Simulation summary

r2SCAN predicts that tetragonal Hf$_{3}$Fe$_{2}$Rh intermetallic [P4/mmm] has a compression modulus of 167 GPa.

r2SCAN predicts that tetragonal Hf$_{4}$Co$_{5}$Zn intermetallic [P4/mmm] has a net spin magnetic moment including spin–orbit interaction of 3.00 μB per formula unit.

SCAN gives orthorhombic Cl$_{2}$CrF [Immm] (+2% biaxial strain in the (001) plane) a net magnetic moment μ of 0.75 μ_B/atom.

r²SCAN with spin–orbit coupling gives VMo2NiP4 [P-3m1] a V orbital moment for magnetization along the a axis of -0.005 μ_B.

HSE06 predicts that KNaLaNbO5 [P4/nmm] has an average volume per atom of 15.5 Å3/atom. In the lab, KNaLaNbO5 (P4/nmm) shows a volume of 15.55 Å³/atom (diffraction).

r2SCAN gives tetragonal Sc$_{5}$Mg$_{2}$Pd$_{2}$Au intermetallic [P4/mbm] a Sc 3d electron count per atom (filled states) of 1.9, a scandium 3d band centre (filled states only, Fermi level at zero) of -1.71 eV, a Pd 4d electron count per atom (filled states) of 9.3, a palladium 4d band centre (filled states only, Fermi level at zero) of -3.98 eV, an Au 5d electron count per atom (filled states) of 9.5 and a gold 5d band centre (filled states only, Fermi level at zero) of -5.41 eV.

HSE06 gives tetragonal calcium ruthenium antimonide CaRu$_{2}$Sb$_{2}$ [I4/mmm] (on the lattice of LaRu2Sb2) a D(E) averaged from about 0.2 eV below to about 0.2 eV above E$_{F}$ of 0.251 states/eV per atom.

HSEsol gives triclinic Ag$_{4}$C$_{2}$OS$_{5}$ [P1] an electron effective mass m* of 0.71 mₑ.

HSE06 gives monoclinic cesium yttrium plutonium oxide Cs$_{2}$YPu$_{3}$O$_{12}$ [C2/m] a theoretical minimum direct energy gap of 2.25 eV.

RPA, on RPBE's structures predicts that the (100) surface of Ti3WC4 [Pm-3m] (sites: 2) has an adsorption energy of CO in the random phase approximation of -0.10 eV.

r2SCAN predicts that Fe2CoNiP8 [P1] has a formation energy of -0.43 eV atom⁻¹.

r2SCAN gives cubic LaIr$_{2}$ intermetallic [Fd$\bar{3}$m] a one-dimensional rms displacement of La atoms at 0 K of 0.036 angstrom and a one-dimensional rms displacement of Ir atoms at 0 K of 0.031 angstrom.